Ga₅PAsSb₃ [R3m]
functional: r²SCAN
energy of formation: -0.27 eV per atom

Cd₃CoCl₈ [R3̄m]
functional: r2SCAN+U+rVV10
energy above hull: 11 meV/atom
density: 3.95 g/cm³

Sr₂Cu(PO₄)₂ [C2/m]
functional: r²SCAN
energy above hull: 0.0 meV/atom
cohesive energy: 5.53 eV/atom
density: 3.85 g/cm³

norsethite barium magnesium carbonate [R3̄c], Vac_Ba defect
functional: HSE
remark: further charges may be stable
transition level above valence band (-1/-2): 0.95 eV
transition level below conduction band (-1/-2): 5.33 eV

Na₂LiAlF₆ [P2₁/c]
functional: r²SCAN
elastic constant (C46): 0.7 GPa

Lu₂TiO₅ [Pnma]
functional: r2SCAN shifted to the HSE06 gap
refractive index at long wavelengths: 2.07
electronic permittivity: 4.30
refractive index at 589 nm: 2.12
birefringence at long wavelengths: 0.083
birefringence at 589 nm: 0.093
Abbe number: 33

TiCoAs [Pnma], (010) face, slab thickness = 7.3 Å
functional: GGA-PBEsol
density of states within about 0.2 eV of the Fermi level: 0.882 states/eV per atom

Mn₂Co₂NiPtAl₂ [P4̄m2]
functional: r²SCAN
states at the Fermi level: 0.21 per eV per atom

CsTlGeS₃ [P1̄]
functional: r2SCAN+rVV10
mean Bader charge (Cs): 0.83 e
mean Bader charge (Tl): 0.61 e
mean Bader charge (Ge): 1.40 e
mean Bader charge (S): -0.94 e

ZnF2·2H2O [C2/m]
functional: r2SCAN+rVV10
mean electron mass: 0.48 electron masses

La₃PdCu₂In₃ [P6̄2m]
functional: r²SCAN
resistivity times mean free path along worst axis: 37.7 ×10⁻¹⁶ Ω m²

Rb₂NpNb₃O₁₂ [R3̄m]
functional: r²SCAN
volume: 16.5 Å³ per atom

BaAl₄Se₇ [Pc]
functional: r²SCAN
r2SCAN gap without the coupling: 2.92 eV

Heusler Mn₂VAl
functional: RPBE
spin moment of Mn: 1.48 μB
spin moment of V: 0.89 μB
experiment: ordered moment = 1.5 μB (L21, for Mn, 298 K, neutron powder diffraction), ordered moment = 0.9 μB (for V, by neutron diffraction)

LaMnOTe2 [C2/m], at 300 K
functional: r²SCAN
median speed (heat carriers along the best direction): 1.6 km/s
median lifetime (heat carriers along the best direction): 8.8 ps

YAgBi2S5 [Cmc21]
functional: r2SCAN+rVV10 shifted to the HSE06 gap
calculated onset above band gap: 0.51 eV
onset of direct absorption at 10 per μm: 2.89 eV
direct absorption at 589 nm: 1.5 per μm
efficiency of an ideal solar cell 0.5 μm thick by direct absorption: 15.0 %